Simulation summary

fluorite-type strontium chloride [Fm-3m, no. 225], (001) in-plane biaxial strain of +1%
functional: PBEsol
remark: without LO-TO splitting
ω_max(Γ): 184 cm⁻¹

PtAu [R-3m, no. 166]
functional: EAM (force field)
remark: without LO-TO splitting
ω_max(Γ): 144 cm⁻¹

HgPt4S5 [P2/c, no. 13]
functional: r2SCAN+rVV10
remark: without LO-TO splitting
ω_max(Γ): 468 cm⁻¹

Nd2MgTi4O12 [Pm, no. 6]
functional: r2SCAN
remark: without LO-TO splitting
ω_max(Γ): 829 cm⁻¹

AuBaAs [P-6m2, no. 187]
functional: SevenNet-0 (machine-learned potential)
remark: without LO-TO splitting
ω_max(Γ): 120 cm⁻¹

rock-salt calcium selenide [Fm-3m, no. 225]
functional: LDA
remark: without LO-TO splitting
ω_max(Γ): 192 cm⁻¹
lab value: highest zone-centre phonon 168 cm⁻¹ (single crystal, infrared reflection)

hcp hafnium, +6.75% [1-100]/[11-20] shear strain
functional: PBE
remark: without LO-TO splitting
ω_max(Γ): 93 cm⁻¹

Co3Al4 [Cm, no. 8]
functional: EAM (force field)
remark: without LO-TO splitting
ω_max(Γ): 316 cm⁻¹

α-potassium borohydride [F-43m, no. 216]
functional: r2SCAN
remark: without LO-TO splitting
ω_max(Γ): 2385 cm⁻¹
lab value: KBH4 (Fm-3m): highest zone-centre phonon 2312 cm⁻¹ (powder, 295 K, Raman)

L12 Ni3Ge
functional: PBEsol
remark: without LO-TO splitting
ω_max(Γ): 297 cm⁻¹

Al2BP3 [P3m1]
functional: PBEsol
remark: without LO-TO splitting
ω_max(Γ): 705 cm⁻¹

LiHg [Pm-3m, no. 221], same cell size and shape as LiPb
functional: PBE+D3
remark: without LO-TO splitting
ω_max(Γ): 145 cm⁻¹

CuRh [P-3m1]
functional: PBEsol
remark: without LO-TO splitting
ω_max(Γ): 260 cm⁻¹

CsCl-type LiPd [Pm-3m]
functional: MACE-MPA-0 (machine-learned potential)
remark: without LO-TO splitting
ω_max(Γ): 351 cm⁻¹

Nb2MoRu [P4/mmm, no. 123]
functional: PBEsol
remark: without LO-TO splitting
ω_max(Γ): 262 cm⁻¹

AlB2-type magnesium diboride [P6/mmm, no. 191]
functional: PBEsol
remark: doubtful; without LO-TO splitting
ω_max(Γ): 692 cm⁻¹

MnP-type nickel monosilicide [Pnma, no. 62]
functional: PBEsol
remark: without LO-TO splitting
ω_max(Γ): 408 cm⁻¹
lab value: NiSi (Pnma): highest zone-centre phonon 398 cm⁻¹ (film, Raman scattering at room temperature)

La2NSeF [P3m1, no. 156]
functional: r2SCAN
remark: without LO-TO splitting
ω_max(Γ): 488 cm⁻¹

InAl2P2N [P3m1]
functional: PET-OMAD-S (machine-learned potential)
remark: without LO-TO splitting
ω_max(Γ): 675 cm⁻¹

PtFe [Pm-3m, no. 221], same cell size and shape as CoFe
functional: EAM (force field)
remark: without LO-TO splitting
ω_max(Γ): 276 cm⁻¹

PbAs2O6 [P-31m, no. 162]
functional: PET-OMAD-S (machine-learned potential)
remark: without LO-TO splitting
ω_max(Γ): 706 cm⁻¹

β-TaON [P21/c]
functional: r2SCAN
remark: without LO-TO splitting
ω_max(Γ): 845 cm⁻¹
lab value: highest zone-centre phonon 835 cm⁻¹ (powder, Raman at ambient conditions)

ordered Mg0.5Zn0.5O [R-3m, no. 166], uniaxial strain ε = -1.6% along [1-100]
functional: rigid-ion Morse (force field)
remark: without LO-TO splitting
ω_max(Γ): 712 cm⁻¹

Na2ZnTiO4 [P2/c, no. 13]
functional: r2SCAN
remark: without LO-TO splitting
ω_max(Γ): 642 cm⁻¹